First-principles data

According to DFT (r2SCAN), Ga2PdY (#63) has a vibrational entropy at 50 K of 15.2 J/(mol K), a vibrational entropy at 100 K of 52.4 J/(mol K), a vibrational entropy at 200 K of 110.0 J/(mol K), a vibrational entropy at 298 K of 147.2 J/(mol K), a vibrational entropy at 600 K of 215.6 J/(mol K) and a vibrational entropy at 1000 K of 266.4 J/(mol K).
At the DFT (r2SCAN) level, SnCuTb3S7 (#173) shows a vibrational entropy at 50 K of 50 J/(mol K), a vibrational entropy at 100 K of 138 J/(mol K), a vibrational entropy at 200 K of 286 J/(mol K), a vibrational entropy at 298 K of 391 J/(mol K), a vibrational entropy at 600 K of 590 J/(mol K) and a vibrational entropy at 1000 K of 742 J/(mol K).
At the DFT (r2SCAN) level, Al2Sm2SrO7 (#139) shows a vibrational entropy at 50 K of 13 J/(mol K), a vibrational entropy at 100 K of 54 J/(mol K), a vibrational entropy at 200 K of 145 J/(mol K), a vibrational entropy at 298 K of 227 J/(mol K), a vibrational entropy at 600 K of 406 J/(mol K) and a vibrational entropy at 1000 K of 551 J/(mol K).
According to r²SCAN+rVV10, Ba6Te2Se3S (C2/m) has a vibrational entropy at 50 K of 98 J/(mol K), a vibrational entropy at 100 K of 247 J/(mol K), a vibrational entropy at 200 K of 436 J/(mol K), a vibrational entropy at 298 K of 552 J/(mol K), a vibrational entropy at 600 K of 760 J/(mol K) and a vibrational entropy at 1000 K of 912 J/(mol K).
At the DFT (r2SCAN) level, Ho2PbS4 (#62) shows a vibrational entropy at 50 K of 43.4 J/(mol K), a vibrational entropy at 100 K of 102.9 J/(mol K), a vibrational entropy at 200 K of 196.0 J/(mol K), a vibrational entropy at 298 K of 259.0 J/(mol K), a vibrational entropy at 600 K of 377.3 J/(mol K) and a vibrational entropy at 1000 K of 465.5 J/(mol K).
According to DFT (r2SCAN), NdPO4 (#180) has a vibrational entropy at 50 K of 8.4 J/(mol K), a vibrational entropy at 100 K of 30.0 J/(mol K), a vibrational entropy at 200 K of 73.8 J/(mol K), a vibrational entropy at 298 K of 109.8 J/(mol K), a vibrational entropy at 600 K of 191.4 J/(mol K) and a vibrational entropy at 1000 K of 261.0 J/(mol K).
At the DFT (r2SCAN) level, YZnAsO (P4/nmm) shows a vibrational entropy at 50 K of 12.4 J/(mol K), a vibrational entropy at 100 K of 39.6 J/(mol K), a vibrational entropy at 200 K of 86.4 J/(mol K), a vibrational entropy at 298 K of 120.4 J/(mol K), a vibrational entropy at 600 K of 185.6 J/(mol K) and a vibrational entropy at 1000 K of 235.6 J/(mol K).
At the DFT (r2SCAN) level, AuSrO2 (#12) shows a vibrational entropy at 50 K of 14.8 J/(mol K), a vibrational entropy at 100 K of 40.0 J/(mol K), a vibrational entropy at 200 K of 81.6 J/(mol K), a vibrational entropy at 298 K of 113.2 J/(mol K), a vibrational entropy at 600 K of 176.4 J/(mol K) and a vibrational entropy at 1000 K of 226.0 J/(mol K).
Experimentally, MgSO4·H2O (C2/c) has a standard entropy of 30.2 cal/(mol K) for MgSO4(H2O)1 (298 K, crystalline). At the DFT (r2SCAN) level, MgSO4·H2O (#15) shows a vibrational entropy at 50 K of 6.3 J/(mol K), a vibrational entropy at 100 K of 27.9 J/(mol K), a vibrational entropy at 200 K of 76.5 J/(mol K), a vibrational entropy at 298 K of 119.7 J/(mol K), a vibrational entropy at 600 K of 224.1 J/(mol K) and a vibrational entropy at 1000 K of 318.6 J/(mol K).
At the DFT (r2SCAN) level, AlGa2MnS6 (#15) shows a vibrational entropy at 50 K of 20 J/(mol K), a vibrational entropy at 100 K of 75 J/(mol K), a vibrational entropy at 200 K of 184 J/(mol K), a vibrational entropy at 298 K of 267 J/(mol K), a vibrational entropy at 600 K of 431 J/(mol K) and a vibrational entropy at 1000 K of 556 J/(mol K).
In the lab, HfC (Fm-3m) shows a standard entropy of 40.1 J/(mol K) (298 K). At the DFT (r2SCAN) level, rock-salt HfC shows a vibrational entropy at 50 K of 2.2 J/(mol K), a vibrational entropy at 100 K of 10.2 J/(mol K), a vibrational entropy at 200 K of 26.4 J/(mol K), a vibrational entropy at 298 K of 39.8 J/(mol K), a vibrational entropy at 600 K of 69.4 J/(mol K) and a vibrational entropy at 1000 K of 93.8 J/(mol K).
As measured, Mn5Si3 (P63/mcm) has a standard entropy of 57.097 cal/(mol K) (298 K). According to DFT (r2SCAN), hexagonal Mn5Si3 has a vibrational entropy at 50 K of 8.0 J/(mol K), a vibrational entropy at 100 K of 43.2 J/(mol K), a vibrational entropy at 200 K of 125.6 J/(mol K), a vibrational entropy at 298 K of 191.2 J/(mol K), a vibrational entropy at 600 K of 320.8 J/(mol K) and a vibrational entropy at 1000 K of 420.0 J/(mol K).
At the DFT (r2SCAN) level, Ir2CaO6 (#162) shows a vibrational entropy at 50 K of 13.5 J/(mol K), a vibrational entropy at 100 K of 44.1 J/(mol K), a vibrational entropy at 200 K of 110.7 J/(mol K), a vibrational entropy at 298 K of 170.1 J/(mol K), a vibrational entropy at 600 K of 303.3 J/(mol K) and a vibrational entropy at 1000 K of 413.1 J/(mol K).
According to r²SCAN+rVV10, NbS4 (#15) has a vibrational entropy at 50 K of 14.0 J/(mol K), a vibrational entropy at 100 K of 39.0 J/(mol K), a vibrational entropy at 200 K of 89.0 J/(mol K), a vibrational entropy at 298 K of 129.0 J/(mol K), a vibrational entropy at 600 K of 209.0 J/(mol K) and a vibrational entropy at 1000 K of 271.0 J/(mol K).
At the DFT (r2SCAN) level, YAg3P2S8 (C2/c) shows a vibrational entropy at 50 K of 71 J/(mol K), a vibrational entropy at 100 K of 175 J/(mol K), a vibrational entropy at 200 K of 337 J/(mol K), a vibrational entropy at 298 K of 454 J/(mol K), a vibrational entropy at 600 K of 682 J/(mol K) and a vibrational entropy at 1000 K of 855 J/(mol K).
At the DFT (r2SCAN) level, ZnLaF5 (#15) shows a vibrational entropy at 50 K of 23.8 J/(mol K), a vibrational entropy at 100 K of 68.6 J/(mol K), a vibrational entropy at 200 K of 148.4 J/(mol K), a vibrational entropy at 298 K of 207.2 J/(mol K), a vibrational entropy at 600 K of 321.3 J/(mol K) and a vibrational entropy at 1000 K of 408.8 J/(mol K).
At the r²SCAN+rVV10 level, InAgGeSe4 (#82) shows a vibrational entropy at 50 K of 53.9 J/(mol K), a vibrational entropy at 100 K of 121.8 J/(mol K), a vibrational entropy at 200 K of 219.8 J/(mol K), a vibrational entropy at 298 K of 284.9 J/(mol K), a vibrational entropy at 600 K of 403.9 J/(mol K) and a vibrational entropy at 1000 K of 492.1 J/(mol K).
At the r²SCAN+rVV10 level, ordered Ba0.25Sr0.25Ca0.5Te (#10) shows a vibrational entropy at 50 K of 14.4 J/(mol K), a vibrational entropy at 100 K of 37.8 J/(mol K), a vibrational entropy at 200 K of 68.6 J/(mol K), a vibrational entropy at 298 K of 87.8 J/(mol K), a vibrational entropy at 600 K of 122.2 J/(mol K) and a vibrational entropy at 1000 K of 147.6 J/(mol K).
At the r²SCAN+rVV10 level, In2Se2S (#109) shows a vibrational entropy at 50 K of 41.0 J/(mol K), a vibrational entropy at 100 K of 87.5 J/(mol K), a vibrational entropy at 200 K of 156.5 J/(mol K), a vibrational entropy at 298 K of 202.0 J/(mol K), a vibrational entropy at 600 K of 286.5 J/(mol K) and a vibrational entropy at 1000 K of 349.5 J/(mol K).
According to DFT (r2SCAN), SnCs2As2O6 (#164) has a vibrational entropy at 50 K of 42 J/(mol K), a vibrational entropy at 100 K of 103 J/(mol K), a vibrational entropy at 200 K of 209 J/(mol K), a vibrational entropy at 298 K of 292 J/(mol K), a vibrational entropy at 600 K of 461 J/(mol K) and a vibrational entropy at 1000 K of 595 J/(mol K).
In the lab, CoLiO2 (R-3m) shows a standard entropy of 52.44 J/(mol K) (298.15 K, adiabatic calorimetry). According to r²SCAN+U, HT-CoLiO2 has a vibrational entropy at 50 K of 0.8 J/(mol K), a vibrational entropy at 100 K of 5.6 J/(mol K), a vibrational entropy at 200 K of 26.4 J/(mol K), a vibrational entropy at 298 K of 50.0 J/(mol K), a vibrational entropy at 600 K of 107.2 J/(mol K) and a vibrational entropy at 1000 K of 155.2 J/(mol K).
According to DFT (r2SCAN), BaCu2S2 (I4/mmm) has a vibrational entropy at 50 K of 30.0 J/(mol K), a vibrational entropy at 100 K of 78.5 J/(mol K), a vibrational entropy at 200 K of 148.5 J/(mol K), a vibrational entropy at 298 K of 195.0 J/(mol K), a vibrational entropy at 600 K of 279.5 J/(mol K) and a vibrational entropy at 1000 K of 343.0 J/(mol K).
According to DFT (r2SCAN), AlHf2N MAX phase has a vibrational entropy at 50 K of 7.2 J/(mol K), a vibrational entropy at 100 K of 30.0 J/(mol K), a vibrational entropy at 200 K of 72.4 J/(mol K), a vibrational entropy at 298 K of 104.4 J/(mol K), a vibrational entropy at 600 K of 168.4 J/(mol K) and a vibrational entropy at 1000 K of 218.0 J/(mol K).
At the r²SCAN+rVV10 level, AlIn4AgTe8 (#111) shows a vibrational entropy at 50 K of 134 J/(mol K), a vibrational entropy at 100 K of 291 J/(mol K), a vibrational entropy at 200 K of 500 J/(mol K), a vibrational entropy at 298 K of 633 J/(mol K), a vibrational entropy at 600 K of 872 J/(mol K) and a vibrational entropy at 1000 K of 1050 J/(mol K).